Simulation summary

r2SCAN predicts that lithium manganese cobalt germanide (LiMnCoGe) (F-43m, #216) has an atomic volume of 11.9 Å³ per atom.

LDA gives bct In (2 GPa) a DOS within ~0.2 eV of EF of 0.377 states/eV per atom and an average Fermi velocity of 16.68 10⁵ m/s.

isotropic Eliashberg theory in PBEsol predicts that lanthanum germanide (LaGe₅) (Immm, #71) has a Tc (isotropic Migdal–Eliashberg) of 5.6 K. In the lab, it shows a superconducting temperature of 7 K (by magnetic susceptibility and resistivity, on a powder).

HSE06 gives ScGa₂B₃N₆ (Cm, #8) a calculated min. direct gap of 3.988 eV.